Table 8. First ionization potential of some elements
Element	IE (eV)
antimony (Sb)	8.61
platinum (Pt)	8.96
iron (Fe)	7.90
Bk	6.20
neptunium (Np)	6.27
thulium (Tm)	6.18
phosphorus (P)	10.49
fluorine (F)	17.42
actinium (Ac)	5.38
francium (Fr)	4.07